lithium copper phosphide Li2CuP (space group Cmcm) by HSE06 => calculated bandgap 0.48 eV
thulium nickel germanide TmNiGe (space group Pnma) by PBE => volume per atom 17.2 Å³ per atom
intermetallic YbGa3 (space group Pm-3m) by the Hubbard-I limit (on PBEsol, with multiplets scaled to measurement) => valency of the f-element ion within the Hubbard-I approximation 3, energy cost of promoting an electron from the occupied bands into the f states within Hubbard-I 0.7 eV
yttrium scandium gallium nitride YScGaN3 (space group P3m1), -0.75% biaxial strain in the (0001) plane by mBJ => CBM effective mass 0.45 m_0
holmium aluminum germanide Ho2AlGe2 (space group P4/mbm) by PBEsol => average linear CTE at 300 K from full quasi-harmonic PBEsol calculations 15.7 10⁻⁶/K, degree of compensation of positive thermal expansion by NTE modes at T = 300 K, calculated with PBEsol 0.0 %
lanthanum rhodium germanide LaRh2Ge2 (space group I4/mmm) by PBE => volume per atom 19.0 Å³ per atom
lithium uranium oxide Li4UO5 (space group I4/m) by r2SCAN+rVV10 => density 5.86 g/cm³, formation energy ΔEcp relative to the most competing phases -33 meV per atom, cohesive energy 5.41 eV/atom
TbBS3 (space group Pna21) by r2SCAN => volume per atom 19.3 Å³ per atom [observed: volume 19.09 Å³/atom (298 K, diffraction)]
purple plague (AuAl2) (space group Fm-3m), at 2.5 GPa by r2SCAN => λe-ph 0.341, mean free path le of conduction electrons at 300 K 18.98 nm
KLiO (space group P4/nmm) by r2SCAN => calculated bandgap 2.36 eV
elemental silver, at 3 GPa by PBE => volume per atom 17.4 Å³ per atom [observed: Ag (Fm-3m) at ambient pressure: volume 17.06 Å³/atom (diffraction)]
Ba2Ga2H9F (space group R3) by PBE => density 3.82 g/cm³, formation energy ΔEcp relative to the most competing phases 63 meV per atom, cohesive energy 2.76 eV/atom
ordered AsTe0.75S0.25 (space group C2/c) by r2SCAN+rVV10 => density 4.96 g/cm³, formation energy ΔEcp relative to the most competing phases 70 meV per atom, cohesive energy 2.83 eV/atom
BaCo(TeO3)2 (space group P21) by r2SCAN+U => E_form -1.65 eV/atom
indium tantalum selenide InTaSe2 (space group P-6m2) by r2SCAN => E_form -0.75 eV/atom
intermetallic YPdPb (space group P-62m) by PBE => total magnetic moment per atom 0.00 μB/atom
vanadium aluminum carbide MAX phase (space group P63/mmc), at 3 GPa by LDA => average DOS within approximately ±0.2 eV of the Fermi level 0.530 states/eV per atom
ordered CdS0.25Se0.75 (space group P3m1) by AM05 => calculated Eg (direct) 0.789 eV
AlB2-type niobium diboride, +1% uniaxial strain along [0001] by PBEsol (remark: without LO-TO splitting) => highest-frequency Γ mode without LO–TO splitting 822 cm⁻¹
lithium radium phosphide LiRaP (space group P63/mmc) by r2SCAN, with polar phonons by Feynman's polaron => effective mass of the large electron polaron 0.258 m_0
titanium iron silicide Ti7Fe9Si2 (space group R-3m), transition: Curie by PBE force theorem, mean field => mean-field Curie temperature from the magnetic force theorem 1044 K
Al4AsP3 (space group P-43m) by PET-OMat-S+D3(BJ) (machine-learned potential) => E_form -0.53 eV/atom
radium nickel oxide RaNiO3 (space group P63/mmc) by r2SCAN+U => volume per atom 14.0 Å³ per atom
TlI (space group I-43m) by r2SCAN => density 3.35 g/cm³, formation energy ΔEcp relative to the most competing phases 150 meV per atom, cohesive energy 2.28 eV/atom [observed: TlI (Cmcm): density 7.1 g/cm³ (298 K), cohesive energy 425 kJ/mol, or 2.2 eV per atom (heats of formation)]